Computed values

orthorhombic intermetallic Sc5Mg6Zr in No. 65
functional: r²SCAN
volume: 23.0 Å3/atom

half-Heusler TiCoSn
functional: PET-OMat (a learned potential that was trained on PBE), at its own relaxed structure and not DFT's
volume: 17.6 Å3/atom
experiment: volume 18.08 Å³/atom (diffraction)

rhombohedral nickel aluminum selenide (NiAl2Se4) in No. 166
functional: r2SCAN+rVV10
volume: 22.5 Å3/atom

triclinic copper zinc molybdenum oxide (CuZnMo2O8) in No. 1
functional: r2SCAN+U
volume: 14.3 Å3/atom

brookite titanium dioxide
functional: HSE06
volume: 10.6 Å3/atom
experiment: volume 10.72 Å³/atom (diffraction)

orthorhombic magnesium mercury telluride (MgHgTe2) in No. 31
functional: PBEsol
volume: 31.2 Å3/atom

trigonal thallium nickel plutonium chloride (TlNiPuCl6) in No. 163
functional: r2SCAN+U
volume: 30.4 Å3/atom

Na4RaSb2 in R-3m
functional: r2SCAN+rVV10
volume: 32.1 Å3/atom

BaCu2Ge in P63/mmc
functional: r²SCAN
volume: 22.1 Å3/atom

InGaAl5P7 in R3m
functional: GFN1-xTB (tight binding)
volume: 22.2 Å3/atom

tetragonal intermetallic Fe2CoNi9 in No. 123
functional: PBEsol
volume: 10.5 Å3/atom

Mg4WTe3O16 in C2
functional: PBEsol
volume: 11.1 Å3/atom